First-principles data

Task: estimate the LDA result for TiSiC2 (P-4m2) (-2% biaxial strain in the (110) plane).
Answer: calculated direct gap Eg,dir 0.160 eV

Task: estimate the HSE06@PBE result for wurtzite GaN (P63mc) (+1.6% biaxial strain in the (11-20) plane, other dimensions held).
Answer: calculated direct gap Eg,dir 2.859 eV
In experiments on unstrained GaN (wurtzite, P63mc), the band gap is 3.4 eV (at Γ).

Q: What does GW (G0W0@PBE) give for epsilon-FeSi (remark: doubtful: the step to a band edge, which was taken from another method's bands, may not hold here)?
A: The calculated direct gap Eg,dir is 0.192 eV.
Experimentally, FeSi (P213) has a smallest direct gap of 0.08 eV (single crystal, 4.2 K, infrared reflectivity and THz spectroscopy).

Q: What does GW (G0W0@PBE) give for Na3As-type Li3P (+1% biaxial strain in the (0001) plane)?
A: The calculated direct gap Eg,dir is 2.976 eV.

Task: estimate the GW (G0W0@PBE) result for cubic BAs (F-43m) (+1.6% biaxial strain in the (111) plane).
Answer: calculated direct gap Eg,dir 3.877 eV
In the lab, unstrained BAs (zinc blende, F-43m) shows a smallest direct gap of 4.12 eV (300 K, spectroscopic ellipsometry).

Q: What does GW (G0W0@PBE) give for AlAs (+3% uniaxial strain along [110])?
A: The calculated direct gap Eg,dir is 2.469 eV.
In experiments on unstrained AlAs (cubic, F-43m), the smallest direct gap is 2.95 eV.

Task: estimate the PBE+D3(BJ) result for InBP2 (11-20) (R3m) (7.3 Å film).
Answer: calculated direct gap Eg,dir 0.779 eV

Q: What does PBE0@PBE give for an ultrathin sheet of GaTe?
A: The calculated direct gap Eg,dir is 3.327 eV.